Simulation summary

Crystal	Space group	Case	Theory	Result	measured
Br2Li5N	Immm	-1.5% biaxial strain in the (001) plane	LAK	calculated E_g^dir 3.176 eV	-
Ag2CdGeS4	I-4	on the lattice of Ag2ZnGeS4	HSE06	calculated E_g^dir 2.103 eV	unstrained Ag2CdGeS4 (orthorhombic, Pna2_1, Pna21): band gap = 2.32 eV
ordered Ca2AsBr0.5I0.5	R-3m	on the lattice of Sr4As2BrI	r²SCAN0+SOC	calculated E_g^dir 3.152 eV	-
CH4P2Te	P2_12_12	at 0.5 GPa	HSE06+D3	calculated E_g^dir 1.515 eV	-
C32H34N2O2S2	P-1	at 3 GPa	DD-PBE0	calculated E_g^dir 2.176 eV	-
Be2Cd3SSe4	I-4m2	on the lattice of Be2Zn3SSe4	HSE06	calculated E_g^dir 2.354 eV	-
Mg4P2RbSb	P4/mmm	-	HSE06	calculated E_g^dir 1.687 eV	-
ordered Mg0.5Zn0.5O	Pmmn	+1% biaxial strain in the (100) plane	PBEsol	calculated E_g^dir 2.684 eV	Mg0.5Zn0.5O (alloy, P63mc): band gap = 4.5 eV (film)
AgCd2InS4	Cm	-	TPSS	calculated E_g^dir 0.376 eV	-
C6Cl2N2S4	P2_1/c	-	HSE06+D3	calculated E_g^dir 1.593 eV; hole conductivity effective mass (directional harmonic mean) 4.320 m_0	-
ordered ZrRhSb0.25As0.75	P-43m	-2.25% uniaxial strain along [001]	WC	calculated E_g^dir 1.256 eV	-
half-Heusler LuPtSb	F-43m	(110) surface, 6.8 Å film	HISS	calculated E_g^dir 0.521 eV	-
BaO	P4_2/mnm	-	r²SCAN+SOC	calculated E_g^dir 2.217 eV	BaO (NaCl type, Fm-3m): smallest direct gap = 3.98 eV (single crystal, 2 K, direct gap at X point)
Bi4Sb2Se4Te5	Cm	-	HSE06+D3	calculated E_g^dir 0.726 eV	-
Br5GaSn	Immm	-	r2SCAN	calculated E_g^dir 1.425 eV	-
CsPdO6Cl	P312	-	r2SCAN	calculated E_g^dir 1.902 eV	-
CaO4W	I4_1/a	-1% uniaxial strain along [001]	RS-DDH	calculated E_g^dir 6.697 eV	-
ClI2K3	P-3m1	-	HSE06	calculated E_g^dir 4.813 eV	-
Sc2In3Ga3N8	P3m1	-	r2SCAN	calculated E_g^dir 0.917 eV	-
Cl5HSi2	P2_1/c	-	r²SCAN+D3(BJ)-ATM	calculated E_g^dir 5.306 eV	-
In2O6Sr3	I4/mmm	-	HSE06	calculated E_g^dir 3.188 eV	-
As3RbZn4	P4/mmm	on the lattice of KZn4As3	HSE06	calculated E_g^dir 0.691 eV	unstrained As3RbZn4 (P4/mmm): band gap = 0.58 eV (polycrystal, Arrhenius fit of intrinsic resistivity above 595 K)
C	Fd-3m	+1.2% biaxial strain in the (110) plane	GLLB-SC	calculated E_g^dir 6.655 eV	unstrained C (diamond, Fd-3m): smallest direct gap = 7.5 eV (approximate)
LiMgAs	F-43m	-	LDA	calculated E_g^dir 1.763 eV	-